Calculated properties

When unstrained LaTe (Fm-3m) is measured, the volume is 33.32 Å³/atom (diffraction). DFT-r2SCAN predicts that rock-salt lanthanum monotelluride (-3% biaxial strain in the (111) plane) has a mean atomic volume of 33.7 Å³/atom.

DFT-PBE predicts that Tl2CuTaSe4 [Fddd] has a mean atomic volume of 30.5 Å³/atom.

As measured, unstrained Li3Sb (Fm-3m) has a volume of 17.64 Å³/atom (diffraction). DFT-PBEsol predicts that β-lithium antimonide (-0.5% uniaxial strain along [111]) has a mean atomic volume of 17.1 Å³/atom.

DFT-r2SCAN predicts that BaLaO9RbTi3 [Cm] has a mean atomic volume of 12.6 Å³/atom.

As measured, KZnF3 (Pm-3m) at ambient pressure has a volume of 13.29 Å³/atom (diffraction). PET-MAD-S 1.6 (machine-learned potential) gives perovskite KZnF3 [Pm-3m] (at 12 GPa) a mean atomic volume of 11.8 Å³/atom.

r2SCAN+rVV10 gives FLiMo2Te4 [P63/mmc] a mean atomic volume of 22.7 Å³/atom.

DFT (LDA) gives PbZn2 [Fm-3m] a mean atomic volume of 21.9 Å³/atom.

As measured, MgTiO3 (R-3) at ambient pressure has a volume of 10.25 Å³/atom (diffraction). DFT-PBE predicts that ilmenite magnesium titanate (at 7.5 GPa) has a mean atomic volume of 10.1 Å³/atom.

DFT-PBE predicts that Au2DyGa [P21/c] has a mean atomic volume of 20.0 Å³/atom.

r2SCAN+rVV10 predicts that Cd2CsP2Tl [P4/nmm] has a mean atomic volume of 26.8 Å³/atom.

Experimentally, unstrained Ga3Nb (I4/mmm) has a volume of 15.65 Å³/atom (293 K, diffraction). DFT-r2SCAN gives Ga3Nb [I4/mmm] (-1.5% biaxial strain in the (001) plane) a mean atomic volume of 15.3 Å³/atom.

optB86b-vdW predicts that Br8Lu2Sn [C2/m] has a mean atomic volume of 33.3 Å³/atom.

DFT-r2SCAN predicts that SrNiAl2Si [I4mm] has a mean atomic volume of 18.5 Å³/atom.

DFT-r2SCAN predicts that CrPSe3 [C2/m] has a mean atomic volume of 24.0 Å³/atom.

PET-OMAD-S (machine-learned potential) predicts that Al3As2InN2 [P-4m2] has a mean atomic volume of 16.5 Å³/atom.

r2SCAN+rVV10 predicts that AcKO6Tc2 [Fm-3m] has a mean atomic volume of 12.5 Å³/atom.